Au6Sn7Si3P12 (Cmm2, orthorhombic) by DFT-HSE06 → calculated direct band gap 0.59 eV
Fr2YAgF6 (Fm-3m, cubic) by DFT-HSE06 → calculated direct band gap 5.42 eV, calculated band gap including spin-orbit coupling 5.09 eV, calculated minimum vertical band gap in the presence of SOC 5.33 eV
Ce2PuN2Se2 (C2/m) by DFT-HSE06 → calculated direct band gap 1.49 eV
SrPb2PuO6 (C2/m, monoclinic) by DFT-HSE06 → calculated direct band gap 2.75 eV
C16H12FeN8 (C2/c) by DFT-HSE06 → calculated direct band gap 3.38 eV, calculated band gap including spin-orbit coupling 3.38 eV
LiSr2Nb3O10 (C2) by DFT-HSE06 → calculated direct band gap 3.42 eV, calculated band gap including spin-orbit coupling 2.96 eV
InBr (I41/amd) by DFT-HSE06 → calculated direct band gap 1.63 eV, calculated band gap including spin-orbit coupling 1.33 eV; vs observed: InBr (Cmcm): smallest direct gap 2.33 eV (2 K, polarised reflection), band gap 2.13 eV (an indirect exciton gap, at 2 K, by wavelength-modulated absorption, on a single crystal)
Tl3PrS3 (P21/m) by DFT-HSE06 (remark: 4f levels left out) → calculated direct band gap 2.09 eV, calculated band gap including spin-orbit coupling 1.67 eV, calculated minimum vertical band gap in the presence of SOC 2.02 eV
Mg2Sn3O8 (P63mc, hexagonal) by GW (G0W0 from r2SCAN) → calculated direct band gap 4.71 eV, Z_VBM 0.77, QP weight at the CBM 0.84, calculated band gap including spin-orbit coupling 4.71 eV, calculated minimum vertical band gap in the presence of SOC 4.71 eV
CdZn3Sb2Te3 (P2221) by r2SCAN+rVV10 → calculated direct band gap 1.36 eV
Gd2USe5 (Pnma, orthorhombic) by DFT-HSE06 → calculated direct band gap 1.56 eV
RbY(TeO3)2 (Pnma, orthorhombic), using the r²SCAN-relaxed structure by G0W0 from HSE06 → calculated direct band gap 5.68 eV